Cd has no positive atomic electron affinity: its atomic anion is unbound.

The element At has an atomic electron affinity of 2.42 eV.